Simulation summary

r2SCAN run on LuFCl2 [C2/c] (remark: without LO-TO splitting) finished: maximum zone-center phonon frequency (no LO-TO splitting) = 483 cm-1
optB86b-vdW run on ilmenite NiTiO3 [R-3] (remark: without LO-TO splitting) finished: maximum zone-center phonon frequency (no LO-TO splitting) = 656 cm-1 [measured: highest zone-centre phonon = 705 cm⁻¹ (powder, Raman spectroscopy)]
r2SCAN run on orthorhombic SnGe4 [Imma], ε_biax = +1.2% in the (100) plane (remark: without LO-TO splitting) finished: maximum zone-center phonon frequency (no LO-TO splitting) = 272 cm-1
r2SCAN run on orthorhombic MgSeO4 [Pnma] (remark: without LO-TO splitting) finished: maximum zone-center phonon frequency (no LO-TO splitting) = 963 cm-1
HSE06 run on Zr2RuIn [P4/mmm], at 16 GPa (remark: without LO-TO splitting) finished: maximum zone-center phonon frequency (no LO-TO splitting) = 243 cm-1
r2SCAN run on monoclinic Na2Ge3P3 [C2/m] (remark: without LO-TO splitting) finished: maximum zone-center phonon frequency (no LO-TO splitting) = 385 cm-1
rVV10 run on orthorhombic SiO2 [Ibam], pressure: 6 GPa (remark: without LO-TO splitting) finished: maximum zone-center phonon frequency (no LO-TO splitting) = 1014 cm-1 [measured: SiO2 (rutile (stishovite), P42/mnm) at ambient pressure: highest zone-centre phonon = 967 cm⁻¹ (Raman scattering)]
r2SCAN run on WC-type MoP, ε_biax = +3% in the (11-20) plane (remark: without LO-TO splitting) finished: maximum zone-center phonon frequency (no LO-TO splitting) = 385 cm-1 [measured: unstrained MoP (P-6m2): highest zone-centre phonon = 409 cm⁻¹ (single crystal, Raman at room temperature)]